| crystal | space group | case | method | incompressibility [GPa] | measured |
|---|---|---|---|---|---|
| Al1 Li1 Si1 | F-43m, cubic | - | PET-OMAD-S (machine-learned potential) | 67 | - |
| Ca1 S4 Tb2 | I-42d, tetragonal | spin polarisation off | r2SCAN meta-GGA | 74 | - |
| TiNbN2 | P-3m1 | - | PET-MAD-S 1.6 (machine-learned potential) | 244 | - |
| Ca1 Ge1 Zn1 | P-6m2, hexagonal | - | r2SCAN meta-GGA | 56 | - |
| Cd2TeS | P-4m2 | - | DFT (PBEsol) | 50 | - |
| NaMnF3 | Pnma | - | r²SCAN+U | 67 | - |
| C1 N2 Nb1 Zr2 | P3m1, trigonal | - | DFT (PBEsol) | 278 | - |
| L12 HfIr3 | - | - | DFT (PBE) | 279 | bulk modulus 279 GPa (powder, high-pressure X-ray diffraction) |
| Al1 In2 P3 | I-4m2, tetragonal | - | DFT (PBEsol) | 73 | - |
| Bi1 La1 Sb4 | P2_1/m, monoclinic | - | r2SCAN meta-GGA | 40 | - |
| In1 N1 | - | at p = 3 GPa | PET-OMAD-S (machine-learned potential) | 146 | In1 N1 (P63mc) at ambient pressure: bulk modulus 125.5 GPa (powder, x-ray diffraction in a diamond-anvil cell) |
| Cl8 Cs1 K3 Pd2 | Fmmm, orthorhombic | - | PET-OMAD-S (machine-learned potential) | 13 | - |
| Cl3 O1 Ta1 | P4_2/mnm, tetragonal | - | r²SCAN+rVV10 | 27 | - |
| B1 W1 | Pnma, orthorhombic | - | DFT (PBE) | 338 | B1 W1 (I41/amd): bulk modulus 381 GPa (powder, radial X-ray diffraction in a diamond anvil cell to 36 GPa) |
| Heusler TiCu2In | - | - | DFT (PBEsol) | 135 | - |
| Co1 Ru1 Si2 Zr1 | I-4m2, tetragonal | - | SevenNet-0 (machine-learned potential) | 179 | - |
| As1 Rh1 S1 | Pca2_1, orthorhombic | spin polarisation off | r2SCAN meta-GGA | 155 | - |
| ullmannite (NiSbS) | - | - | DFT (PBE) | 97 | - |
| Mg2GeSiO6 | R3 | - | DFT (PBEsol) | 189 | - |
| B2 Li2 Os3 | Pbam, orthorhombic | - | DFT (PBE) | 201 | - |
| Al | Fm-3m | - | RPBE | 84 | bulk modulus 75.2 GPa |
| rocksalt ZnO | Fm-3m, cubic | - | DFT (PBEsol) | 187 | bulk modulus 194 GPa (powder, 300 K, high-pressure X-ray diffraction) |
| Pt1 Sb1 Si1 | P2_13, cubic | - | r2SCAN meta-GGA | 134 | - |
| Ag1 Ca1 Pb1 | P-6m2, hexagonal | - | r2SCAN meta-GGA | 48 | - |
| Pb3 S4 Sc1 | Pm-3m, cubic | - | PET-OMAD-S (machine-learned potential) | 63 | - |
| Hg2UO4 | R-3m | - | r²SCAN+rVV10 | 108 | - |
| Y2Se3 | Pnma | no spin | r2SCAN meta-GGA | 71 | - |
| D1a WNi4 | - | - | DFT (PBE) | 236 | - |
| antiperovskite Sr3NSb | - | (111) in-plane biaxial strain of +2.4% | DFT (PBEsol) | 43 | - |
| AuCu2In | P-3m1 | - | PET-OMAD-S (machine-learned potential) | 113 | - |
| KZnBi2 | I4/mmm | - | r2SCAN meta-GGA | 24 | - |
| Al2PN | P-4m2 | - | r2SCAN meta-GGA | 130 | - |